r2SCAN predicts that Zr3O4F4 (P-6, no. 174) has an εs of 36.5.
PBEsol gives InScN2 (R3m, no. 160) an εs of 12.6.
r2SCAN predicts that MgLiBN2 (I-4m2, no. 119) has an εs of 5.3.
PBEsol predicts that magnesium tin nitride (MgSnN2) (I-42d, no. 122) (remark: doubtful) has an εs of 10.5.
PBEsol predicts that rock-salt CaS (Fm-3m) has an εs of 11.6. Experiment gives it a static permittivity of 9.3.
PBEsol predicts that magnesium titanium trioxide (MgTiO3) (R3m, no. 160) has an εs of 163.3. In experiments on MgTiO3 (R-3), the static permittivity is 16 (microwave circulator material).
r²SCAN+D4 gives ZnSb2O3Cl2 (R32, no. 155) an εs of 15.2.
r²SCAN+rVV10 predicts that HgCdS2 (C2/c) has an εs of 14.5.
r2SCAN gives Na2SiO3 (Cmc21) an εs of 5.2.
PBE gives AlGaInP3 (P3m1, no. 156) (remark: doubtful) an εs of 12.7.
r²SCAN+rVV10 gives Sn2HgBr6 (C2/m, no. 12) an εs of 37.7.
r²SCAN+rVV10 gives ScBiTe3 (C2/m, no. 12) an εs of 26.1.
r²SCAN+rVV10 predicts that sodium trichlorostannate (NaSnCl3) (Pnma, no. 62) has an εs of 12.8.
r²SCAN+rVV10 gives Th2Tl3NaTe6 (C2/m, no. 12) an εs of 18.6.
r²SCAN+rVV10 gives TlCa2SbTe4 (Cmmm) an εs of 89.7.
PBEsol predicts that GeC5 (P3m1, no. 156) (+1.2% (0001) biaxial strain) has an εs of 8.3.
PBEsol predicts that Mg3ZnGe2O8 (P-3m1) has an εs of 10.3.
r²SCAN+rVV10 predicts that HgLiBS3 (Cc, no. 9) has an εs of 11.7.
r2SCAN predicts that Ge2N3H (Cmc21) has an εs of 7.7.
r²SCAN+rVV10 predicts that Sn2BiNaTe4 (C2/m, no. 12) has an εs of 177.5.
PBEsol predicts that ScGaIn2N4 (P-42m) has an εs of 12.5.
PBEsol gives SnGeSiN4 (Cm, no. 8) (remark: doubtful) an εs of 17.1.
PBEsol gives Li5NaSb2 (P3m1, no. 156) an εs of 12.9.
HSE06 predicts that MoLaBO6 (P21, no. 4) has an εs of 15.0.
r2SCAN gives Cs2InF5 (Cmmm) an εs of 9.2.
PBEsol predicts that SrBa3N2Br2 (Pm, no. 6) (remark: doubtful) has an εs of 32.0.
PBEsol gives beta-NaFeO2-type magnesium silicon nitride (-1% (010) biaxial strain) an εs of 8.8. As measured, unstrained MgSiN2 (Pna21) has a static permittivity of 9.5 (powder).
PBE gives wurtzite copper monoiodide (P63mc, no. 186) (-0.8% strain applied along the [0001] axis) (remark: doubtful) an εs of 7.6. Experimentally, unstrained CuI (phase not stated) has a static permittivity of 6.5 (4 K).
PBE+D3(BJ) predicts that orthorhombic barium diiodide has an εs of 11.4.
r2SCAN gives scheelite calcium wolframate an εs of 10.3. In experiments on CaWO4 (I41/a), the static permittivity is 10 (ceramic, microwave frequency).
PBEsol gives corundum-type diindium trioxide (R-3c, no. 167) (remark: doubtful) an εs of 13.2.
r2SCAN gives sodium lithium sulfate (NaLiSO4) (I-4, no. 82) an εs of 4.4.